Calculations on triclinic Ca2(SO3)(SO4) (P-1) with r²SCANh yield a calculated band gap E_g of 6.5 eV.

Calculations on orthorhombic NaN3 (Pmmn) with HSE06 (remark: without LO-TO splitting) yield an ω_max(Γ) of 2220 1/cm.

Calculations on tetragonal KNaTe (P4/nmm) with r²SCAN+rVV10 yield a formation energy of -1.2 eV per atom.

With SevenNet-l3i5 (machine-learned potential), we obtain for trigonal CrMoN2 (P-3m1) (biaxial ε_∥ = -2%, (10-10) plane) an energy difference ΔE with respect to the unstrained lattice of 12.07 meV atom⁻¹ and an average in-plane stress (tensile positive) of -10.04 GPa.

With HSE06, on the structure from r²SCAN, we obtain for rhombohedral KTa(BO3)2 (R-3) an ε_∞ (HSE06) of 3.02.

With r²SCAN, we obtain for hexagonal Gd3PdAl5 (P-62m) a density ρ of 6.25 g/cm³, an E_compound − E_competing phases of 16 meV atom⁻¹, an atomisation energy per atom of 4.44 eV per atom and a density of states at the Fermi level of 0.30 per eV per atom.

With r²SCAN, we obtain for tetragonal Gd2Ni3B3C2 (P4/nmm) a shear elastic modulus of 83 GPa and a Young modulus of 215 GPa.

Calculations on calcite-type NaNO3 with r²SCAN yield a mean atomic volume of 12 Å³ per atom. In the lab, it shows a volume of 12.69 Å³/atom (diffraction).

Calculations on LiAlS2 (R-3m) with r²SCAN+rVV10 yield a mean atomic volume of 16 Å³ per atom.

Calculations on cubic Pt6ZnGa (Fm-3m) with r²SCAN yield an electrical resistivity at 300 K of 29 uOhm cm.

With the Bethe-Salpeter equation (on r²SCAN's bands), we obtain for RbLiSO4 (I-4) (gap: G0W0) a S_1 exciton binding energy (BSE) of 1.523 eV, an energy difference ΔE between the first non-dark singlet state and the lowest singlet state of 779 meV and a singlet–triplet energy gap ΔE_ST of 199.3 meV.

With PET-MAD-S 1.6 (machine-learned potential), we obtain for rhombohedral TlBiS2 (R-3m) an average κ_L at 300 K of 1.035 W m-1 K-1, a lattice thermal conductivity κ_⊥ (normal to c) at 300 K of 1.133 W m-1 K-1, a lattice thermal conductivity κ_L along c at 300 K of 0.838 W m-1 K-1 and an average κ_L at 300 K (isotopically pure) of 1.035 W m-1 K-1. Experimentally, TlBiS2 (R-3m) has a thermal conductivity of 0.875 W/(m K) (300 K).

Calculations on orthorhombic Li2MoO4 (Pmn2_1) with r²SCAN+rVV10 yield an E_compound − E_competing phases of 43 meV atom⁻¹.

Calculations on ReOs3Si3P (R3) with r²SCAN yield a magnetization M of 0.0 μB/atom.

Calculations on CuScO2 (P2/c) with r²SCAN yield a magnetization M of 0.0 μB/atom.

With r²SCAN, we obtain for hexagonal BaPd2Ag3 (P6/mmm) a magnetization M of 0.0 μB/atom.